DFT results

alpha-boron (R-3m)
functional: PET-MAD-S 1.6 (machine-learned potential)
Tr(κL)/3 at 300 K: 95.99 W/m·K
lattice contribution to the thermal conductivity normal to the c axis at 300 K: 88.00 W/m·K
c-axis lattice thermal conductivity at 300 K: 112.0 W/m·K
direction-averaged lattice contribution to the thermal conductivity at 300 K with every element isotopically pure: 109.8 W/m·K
expt.: B (rhombohedral, R-3m): thermal conductivity = 27 W/(m K) (298 K); B (β-B, R-3m): thermal conductivity = 27 W/(m K); B (β-rhombohedral, R-3m): thermal conductivity = 0.276 W/(cm K) (polycrystal, 300 K, recommended value, high purity)

Br1 Cl1 Li2 (R-3m), (4+4) SL
functional: DFT (r2SCAN)
average volume per atom: 18.6 Å3/atom

Cs2 F5 Sb1 (Cmcm)
functional: r2SCAN+rVV10
calculated bandgap energy: 5.43 eV

B2 ruthenium aluminide
functional: RPBE
average volume per atom: 13.8 Å3/atom
expt.: volume = 13.39 Å³/atom (diffraction)

Mn3 Rb2 Se4 (C222)
functional: DFT (r2SCAN)
average volume per atom: 27.7 Å3/atom

AlB2-type ZrB2 (P6/mmm)
functional: DFT (PBEsol)
ρ × λ parallel to the c axis: 25.87 10⁻¹⁶ Ω m²

B4 C3 Sc9 (R-3m)
functional: DFT (r2SCAN)
average volume per atom: 15.2 Å3/atom

KNaCu2Te2 (P-3m1)
functional: r2SCAN+rVV10
net magnetic moment μ: 0.00 μ_B/atom

MgCdSe2 (R-3m)
functional: DFT (PBEsol)
calculated lowest direct bandgap: 0.747 eV

Cu1 K1 S4 Y2 (Cmcm)
functional: hybrid DFT (HSE06)
calculated bandgap energy: 1.94 eV

Br3 Rb1 Tl1 (P4mm)
functional: r2SCAN+rVV10
net magnetic moment μ: 0.00 μ_B/atom

cubic SrF2 (Fm-3m)
functional: hybrid DFT (HSE06)
net magnetic moment μ: 0.00 μ_B/atom

barium titanium sulfide (P63mc)
functional: r2SCAN+rVV10
formation enthalpy: -1.97 eV per atom

Ir1 Sn1 Y1 (P-62m)
functional: DFT (r2SCAN)
average volume per atom: 21.1 Å3/atom

wurtzite indium arsenide
functional: PET-OMAD-S (machine-learned potential)
isotropic shear modulus μ (Hill approximation): 24.31 GPa
VRH-averaged elastic modulus E: 63.15 GPa
single-crystal elastic constant C11: 86.50 GPa
single-crystal elastic constant C12: 39.99 GPa
single-crystal elastic constant C13: 29.89 GPa
single-crystal elastic constant C33: 98.68 GPa
expt.: InAs (F-43m): shear modulus = 28 GPa, Young's modulus = 74 GPa

AsPO4 (Cm)
functional: DFT (r2SCAN)
formation enthalpy: -1.85 eV per atom

C2 Nb1 Ta1 (R-3m)
functional: DFT (PBEsol)
remark: without LO-TO splitting
ω_max(Γ): 675 cm^-1

fluorite-type nickel disilicide, at 6 GPa
functional: GFN1-xTB (tight binding)
average volume per atom: 14.2 Å3/atom
expt.: NiSi2 (Fm-3m) at ambient pressure: volume = 13.17 Å³/atom (diffraction)

K2Al2Sb2O7 (P-3m1)
functional: DFT (r2SCAN)
density: 3.64 g/cm³
ΔE vs. competing phases: -44 meV/atom
E_coh per atom: 4.94 eV per atom

SrCu2Si2P2 (Immm)
functional: DFT (r2SCAN)
average volume per atom: 18.9 Å3/atom

CsCl-type cesium bromide (Pm-3m), at 2 GPa
functional: PBEsol+D3
directional harmonic mean hole mass ⟨1/mh*⟩⁻¹: 0.872 m_e

Bi3 Cs2 Pd3 (P-6m2), wavelength: 633, thickness: 10
functional: r2SCAN+rVV10
lowest plasma energy Ep over electric-field directions: 1.31 eV
width of the transparency window above the lowest plasmon: 0.00 eV
reflectance at 633 nm: 42 %
localized surface plasmon resonance quality factor −ε1/ε2 at 633 nm: 0.00
L*: 66
a*: 8

Ag2 As1 Se4 Tl1 (I-42m)
functional: r2SCAN+rVV10
formation enthalpy: -0.17 eV per atom

rock-salt HfN (Fm-3m), +1.6% uniaxial strain along [110], other dimensions held
functional: PET-OMat-S (machine-learned potential)
E_strain: 3.881 meV/atom
uniaxial stress σ (positive in tension): 6.501 GPa

Ba1 Cu1 Er1 S3 (Cmcm)
functional: hybrid DFT (HSE06)
remark: 4f levels left out
calculated Eg (direct): 2.28 eV

N4 P1 Rb1 W1 (P63)
functional: DFT (r2SCAN)
net magnetic moment μ: 0.00 μ_B/atom

B1 C1 Zr2 (P-3m1)
functional: DFT (r2SCAN)
bulk modulus B: 193 GPa

PrTaTe (P4/nmm)
functional: HSE03
maximum spin magnetic moment on a single atom: 1.897 μ_B

Li1 Mg2 Pt3 Sb3 (Imm2)
functional: DFT (r2SCAN)
density: 9.13 g/cm³
E_coh per atom: 4.04 eV per atom
electronic DOS g(EF): 0.41 per eV per atom

Sm2Y2BiSb (I4mm)
functional: DFT (r2SCAN)
remark: 4f moments left out
maximum local moment m_max: 0.47 μ_B
saturation magnetisation μ_0M_s: 0.18 T
magnitude of the spin polarization at the Fermi level: 9 %
energy gain of the FM state over the most stable alternative spin configuration: 5 meV per magnetic atom

In2 Na1 (Imma)
functional: DFT (r2SCAN)
density: 5.14 g/cm³
ΔE vs. competing phases: -10 meV/atom
E_coh per atom: 2.20 eV per atom
electronic DOS g(EF): 0.32 per eV per atom

fluorite-type cobalt disilicide
functional: DFT (r2SCAN)
average volume per atom: 12.5 Å3/atom
expt.: volume = 12.87 Å³/atom (diffraction)